HSE run on CsF₄H₅I₂O₆ [P2₁/c, #14] finished: calculated smallest direct gap = 5.44 eV, calculated band-gap energy (incl. SOC) = 5.32 eV, calculated minimum vertical band gap in the presence of SOC = 5.32 eV
HSE run on CsNaO₃Pu [P2₁/m, #11] finished: calculated smallest direct gap = 2.86 eV
HSE run on GeS₈V₄ [I4̄m2, #119] finished: calculated smallest direct gap = 1.05 eV; vs experimental value: GeS8V4 (cubic lacunar spinel, F-43m): band gap = 0.35 eV (single crystal, 300 K, infrared reflectivity)
HSE run on Al₂BaGe₂O₈ feldspar finished: calculated smallest direct gap = 5.93 eV, calculated band-gap energy (incl. SOC) = 5.93 eV
HSE run on GeIn₂MnO₆ [R3, #146] finished: calculated smallest direct gap = 2.03 eV
HSE run on K₂SnTe₆U₂ [C2/m, #12] finished: calculated smallest direct gap = 1.42 eV
HSE06+D3 run on ordered Sn₀.₅Ge₀.₂₅Si₀.₂₅ [I4̄2d, #122] finished: calculated smallest direct gap = 0.94 eV, theoretical density = 5.22 g/cc, energy above the convex hull of competing phases = 89 meV/atom
HSE run on (HNO3)(XeF2) [Pnma] finished: calculated smallest direct gap = 4.77 eV, calculated band-gap energy (incl. SOC) = 4.66 eV